Ca₆Mg(CO₃)₇ in R3̄, #148 (temperature: 300) was studied in Boltzmann equation in r2SCAN, where its r2SCAN direction-averaged lattice thermal conductivity κL at 300 K equals 1.67 W/(m K), its lowest directional κL at 300 K (r2SCAN, phonon BTE) equals 1.55 W/(m K), its κph anisotropy ratio (max/min, 300 K, r2SCAN-BTE) equals 1.11, its average frequency-normalised phonon linewidth at 300 K (Boltzmann transport, r2SCAN) equals 5.40 % and its relative coherence contribution to the lattice thermal conductivity at 300 K (BTE, r2SCAN) equals 57.00 %.
Within Boltzmann equation in r2SCAN, half-Heusler TaFeSb (temperature: 300) is found to have a r2SCAN direction-averaged lattice thermal conductivity κL at 300 K of 31.01 W/(m K), a lowest directional κL at 300 K (r2SCAN, phonon BTE) of 31.01 W/(m K), a κph anisotropy ratio (max/min, 300 K, r2SCAN-BTE) of 1.00, an average frequency-normalised phonon linewidth at 300 K (Boltzmann transport, r2SCAN) of 0.40 % and a relative coherence contribution to the lattice thermal conductivity at 300 K (BTE, r2SCAN) of 0.25 %. In experiments on it, the thermal conductivity is 8.8 W/(m K) (polycrystal, 295 K, laser flash).
BiInO₃ in R3c, #161 (temperature: 300) was studied in Boltzmann equation in r2SCAN, where its r2SCAN direction-averaged lattice thermal conductivity κL at 300 K equals 3.97 W/(m K), its lowest directional κL at 300 K (r2SCAN, phonon BTE) equals 3.91 W/(m K), its κph anisotropy ratio (max/min, 300 K, r2SCAN-BTE) equals 1.04, its average frequency-normalised phonon linewidth at 300 K (Boltzmann transport, r2SCAN) equals 4.44 % and its relative coherence contribution to the lattice thermal conductivity at 300 K (BTE, r2SCAN) equals 11.41 %.
Zr₂Nb₂MoN₆ in Cmcm, #63 (temperature: 300) was studied in Boltzmann equation in r2SCAN, where its r2SCAN direction-averaged lattice thermal conductivity κL at 300 K equals 26.5 W/(m K), its lowest directional κL at 300 K (r2SCAN, phonon BTE) equals 25.15 W/(m K), its κph anisotropy ratio (max/min, 300 K, r2SCAN-BTE) equals 1.11, its average frequency-normalised phonon linewidth at 300 K (Boltzmann transport, r2SCAN) equals 0.39 % and its relative coherence contribution to the lattice thermal conductivity at 300 K (BTE, r2SCAN) equals 0.83 %.